orthorhombic Ca2BiCrO6 (No. 36)
functional: r2SCAN+U
heat of formation: -2.4 eV per atom

tetragonal Ba2AgCuTe2F2 (No. 115), at 4 GPa
functional: r2SCAN
calculated VBM–CBM gap: 1.6 eV

orthorhombic Y3Sc2Al3 (No. 71)
functional: r2SCAN
cell volume per atom: 24 Å³/atom

orthorhombic La3Al2Si3 (No. 63)
functional: r2SCAN
La 5d orbital occupancy per atom: 2.3
centre of gravity of the occupied La 5d states with respect to the Fermi energy: -1.94 eV
La 4f orbital occupancy per atom: 0.1
centre of gravity of the occupied La 4f states with respect to the Fermi energy: -1.60 eV
Al 3p orbital occupancy per atom: 2.1
centre of gravity of the occupied Al 3p states with respect to the Fermi energy: -3.08 eV

hexagonal HfN (hafnium mononitride) (No. 194)
functional: r2SCAN
bulk modulus: 274 GPa
measured: HfN (Fm-3m): bulk modulus 260 GPa

CaAl3 (P63/mmc)
functional: r2SCAN
bulk modulus: 63 GPa

hexagonal Mg4Ga3 (No. 176)
functional: r2SCAN
real dielectric function ε1(633 nm): -38
optical dielectric constant (imaginary part, 633 nm): 21

zircon-type hafnium orthosilicate, substitutional Al on the Si site neighboring substitutional F on the O site
functional: PBE0
remark: Al_Si–F_O(-2) has rearranged away from the named sites; the host may rearrange around Al_Si–F_O(-2)
(2-/0) charge transition level above the VBM: 6.80 eV